| compound | space group | functional | 298.15 K entropy [J/(mol K)] | experiment |
|---|---|---|---|---|
| SrSO4 (strontium sulfate) | I41/amd | r2SCAN | 112.74 | SrSO4 (celestite, Pnma): standard entropy 117 J/(mol K) (298.15 K) |
| CuPt-ordered GaP0.5As0.5 | R3m | PET-OMAD-S (machine-learned potential) | 60.14 | - |
| CaO (calcium oxide) | P63/mmc | PBEsol | 40.26 | CaO (lime, Fm-3m): standard entropy 38.2 J/(mol K) |
| Zr2O | P-3m1 | r2SCAN | 78.87 | - |
| Na3As | P63/mmc | PBEsol | 157.80 | standard entropy 130 J/(mol K) (single crystal, 298.15 K) |
| ZrSi2O6 | P-31m | r2SCAN | 103.95 | - |
| HfSiC2 | P63mc | PBEsol | 68.68 | - |
| hcp strontium (Sr) | P63/mmc | r2SCAN | 55.21 | Sr (Fm-3m): standard entropy 55 J/(mol K) (298.15 K, evaluated compilation) |
| TaAl | P-6m2 | r2SCAN | 59.66 | - |
| AgCu2Ga | P-6m2 | PBEsol | 152.16 | - |
| AuCd | R-3m | PBEsol | 98.92 | AuCd (phase not stated): standard entropy 23.9 cal/(mol K) (298.15 K) |
| MgCd2S3 | P-3m1 | PET-OMAD-S (machine-learned potential) | 207.48 | - |
| CaAgSb | P63mc | r2SCAN | 127.32 | - |
| Sc2O2Te | P-3m1 | PBEsol | 116.45 | - |
| YScAs2 | R-3m | PET-OMAD-S (machine-learned potential) | 127.88 | - |
| stishovite (SiO2) | P42/mnm | r2SCAN | 23.802 | standard entropy 24 J/(mol K) (polycrystal, 298.15 K, thermal relaxation calorimetry) |
| Mg2SeTe | P3m1 | r2SCAN | 140.92 | - |
| BVO4 | I41/amd | PBEsol | 61.86 | - |
| B2PBi | R3m | PBEsol | 73.92 | - |
| GaAlN2 | P3m1 | PET-OMAD-S (machine-learned potential) | 55.28 | - |
| hexagonal potassium bismuthide (K3Bi) | P63/mmc | PBEsol | 215.08 | standard entropy 198 J/(mol K) (298 K) |
| PtB (platinum monoboride) | P-3m1 | PET-OMAD-S (machine-learned potential) | 49.70 | - |
| Pb3SSe2 | P-3m1 | PET-OMAD-S (machine-learned potential) | 304.50 | - |
| LaAg2Al3 | P6/mmm | r2SCAN | 204.84 | - |
| HfN (hafnium nitride) | P63/mmc | PET-OMAD-S (machine-learned potential) | 43.26 | HfN (Fm-3m): standard entropy 45 J/(mol K) (298 K) |
| ScS (scandium monosulfide) | P-6m2 | r2SCAN | 52.42 | - |
| β-MoSi2 | P6222 | PBEsol | 60.21 | MoSi2 (I4/mmm): standard entropy 67.8 J/(mol K) |
| ordered Zr0.5Hf0.5N | P-6m2 | PBEsol | 37.68 | - |
| ZrAl2Si | I4/mmm | r2SCAN | 101.92 | - |
| W2IrPt | P4/mmm | r2SCAN | 144.32 | - |
| CaMg2SbAs | P3m1 | PET-OMAD-S (machine-learned potential) | 169.20 | - |
| Ga2Te5 (digallium pentatelluride) | I4/m | r2SCAN | 307.30 | - |